DFT results

r²SCAN+U ΔSCF, scaled to measurement gives Ca3PbSe4 (R-3m, rhombohedral) an estimated lowest 4f→5d absorption energy of Ce³⁺ of 2.67 eV.
PBEsol ΔSCF, scaled to measurement gives Sr3Nb2O8 (R-3m, rhombohedral) (remark: in a strongly distorted host) an estimated lowest 4f→5d absorption energy of Ce³⁺ of 3.42 eV.
PBEsol ΔSCF, scaled to measurement predicts that LiBaAl3N4 (I4_1/a, tetragonal) has an estimated lowest 4f→5d absorption energy of Ce³⁺ of 2.44 eV.
r²SCAN+U ΔSCF, scaled to measurement predicts that Sr3Al2O6 (I4/mmm) (site: Sr1) has an estimated lowest 4f→5d absorption energy of Ce³⁺ of 1.87 eV.
PBEsol ΔSCF, scaled to measurement predicts that Cs2NaAcH6 (Fm-3m, cubic) (remark: in a strongly distorted host) has an estimated lowest 4f→5d absorption energy of Ce³⁺ of 2.35 eV.